Simulation summary

Mo2BiAgO8 (space group I-4) / HSE / ε∞ 5.05 / optical index n 2.25 / birefringence Δn 0.088 / normal-incidence reflectivity from ε∞ 0.148 / high-frequency polarizability α∞ 22.0 Å³ per formula unit
Lu4Hf3O12 (space group P-1), electrons / HSE06 with spin–orbit coupling / maximum S²σ/τ at 300 K 7.2 ×10¹⁰ W/(m K² s) / maximum S²σ/τ at 600 K 17 ×10¹⁰ W/(m K² s) / maximum S²σ/τ at 900 K 22 ×10¹⁰ W/(m K² s)
ScKP2Se7 (space group C2) / r2SCAN+rVV10 / energy separation between the two highest valence bands 0.05 eV
HgHCl (space group P1) / optB88-vdW / electron effective mass m* 0.66 m_e
IrLi4O4 (space group I4/m) / RPA@r2SCAN (remark: not the ground state) / formation enthalpy -1.6 eV atom⁻¹
ZrS1.256O0.744 (space group P-3m1), random alloy / r2SCAN+rVV10 (remark: The cell didn't keep the structure that is given, since its atoms lie 0.35 Å (rms) from their sites, so its values are those of a distorted form) / volume 21 Å3/atom
Pd2Ni2TiZrHfAs4 (space group Pm) / r²SCAN / n(Ni 3d) per atom summed over filled states 8.9 / DOS-weighted average of E − EF over occupied Ni 3d states -2.23 eV / n(Pd 4d) per atom summed over filled states 9.2 / DOS-weighted average of E − EF over occupied Pd 4d states -3.73 eV / n(As 4s) per atom summed over filled states 1.6 / DOS-weighted average of E − EF over occupied As 4s states -12.18 eV
Si(001)–Er3Si5 interface, with Ir segregated at the interface / r²SCAN / interfacial energy 0.42 J/m2
Co5Mn2V (space group I4/mmm) / r²SCAN / Js 1.87 T / spin polarization ratio at the Fermi level 24 %
PtFeAs6 (space group C2/m) / r²SCAN / calculated Eg^dir 0.14 eV / calculated band gap with SOC 0.13 eV
tetragonal AuCsCl3 perovskite / revPBE / lattice constant a 8.022 Å / c-axis lattice parameter 11.868 Å [experiment: a = 7.51, c = 10.89 Å (K7_6)]
arsenic selenide (As2Se3) (space group C2/m), Rh replacing As (6-fold site), 1/12 substitution / HSE06+D3(BJ) (remark: doubtful: it includes the strain energy of another functional's geometry) / substitutional energy -1.6 eV
LaScNi2Bi2 (space group P-4m2), temperature: 300, bands: hse06 / Boltzmann transport with scattering in proportion to the density of states (r2SCAN's bands fitted to HSE06's, with spin-orbit coupling) / Seebeck coefficient α (no doping, 300 K, 1/τ ∝ DOS) 307 uV/K
Bi2Ag4O5 (space group Pnna) / r²SCAN / shear modulus G 18.3 GPa / tensile modulus 47.8 GPa / Poisson's ratio 0.31 / density 8.48 g/cm3 / bulk modulus (K) 39.4 GPa / universal anisotropy index A^U 0.77
strontium aluminate (SrAl2O4) (space group P2_1) / HSE / calculated energy band gap 6.0 eV [experiment: band gap = 6.5 eV]
monoclinic Ni3Ta / PBE0 / local spin moment on Ni 0.00 μ_B